Within r2SCAN meta-GGA, orthorhombic La2ScHfPt2 [Ibam, no. 72] is found to have a width of hyperbolic range of 0.00 eV and a mean interband ε2 from 800 to 2500 nm of 18. monoclinic lithium orthotantalate (Li3TaO4) [C2/m, no. 12] was studied in MACE-MPA-0 (machine-learned potential), where its volume equals 9.7 Å³/atom. Experimentally, Li3TaO4 (C2/c) has a volume of 9.43 Å³/atom (293 K, diffraction).